Compound, Space group, Case, experiment, Method, Result
Ba₅Mg₂Pd, "Fmmm, #69", -, -, "the learned potential PET-MAD, at its own relaxed structure and not DFT's", V0 (MLIP-relaxed structure) 43.31 Å³/atom; MLFF-predicted E_form after MLFF relaxation -0.189 eV/atom; machine-learned force field energy above the hull of competing phases at MLFF-optimised geometries 38 meV/atom
L12 ScGa₃, -, -, -, DFT (r2SCAN), density of states within about 0.2 eV of the Fermi energy 0.414 states/eV per atom; direction-averaged Drude plasma frequency 7.138 eV; direction-averaged ρλ 8.912 10⁻¹⁶ Ω m²
spinel MgRh₂O₄, "Fd-3m, #227", -, -, DFT (PBE), average electron effective mass 0.60 m_e
RbSnSiH, "P3m1, #156", "temperature: 300, bands: hse06, carriers: electrons, doping: 19", -, strained cells' stresses (r²SCAN), longitudinal elastic constant cl (input to AMSET) 54 GPa
ZrWN, P3m1, on the lattice of ZrWC, -, PET-OMat-S (machine-learned potential), incompressibility 188 GPa
NaCuMn2F8, P-1, -, -, DFT (r2SCAN), enthalpy of formation -2.66 eV/atom
zinc-blende CdTe, F-43m, +2% biaxial strain in the (001) plane, "unstrained CdTe (sphalerite, F-43m): density 5.8569 g/cm³ (298 K, X-ray density)", DFT (PBEsol), crystal density 5.758 g/cm3; nearest-neighbor distance averaged over all atoms 2.824 Å; min. Te–1NN distance 2.824 Å; longest Te bond length in the first coordination shell 2.824 Å; relative change in the (001) interplanar spacing -2.753 %
BaCaAu2Ge2, P-3m1, -, -, PET-OMat, "isochoric thermal pressure coefficient γV (ML potential, 300 K) 2.41 MPa/K"
antiperovskite Ca₃NTl, -, -, -, DFT (PBEsol), density of states within about 0.2 eV of the Fermi energy 0.665 states/eV per atom
RhAsS, "Pca2₁, #29", -, "RhAsS (pyrite-type derivative): density 7.22 g/cm³ (298 K, X-ray density)", DFT (r2SCAN), crystal density 7.11 g/cm3; energy above the lowest-energy combination of other phases -176 meV/atom; cohesive energy 4.50 eV/atom
CsLi₂AsS₄, "I-42m, #121", -, -, DFT (r2SCAN), enthalpy of formation -0.95 eV/atom
CaC2-type LaC₂, -, -, volume 16.95 Å³/atom (diffraction), DFT (PBEsol), volume 16.5 Å³/atom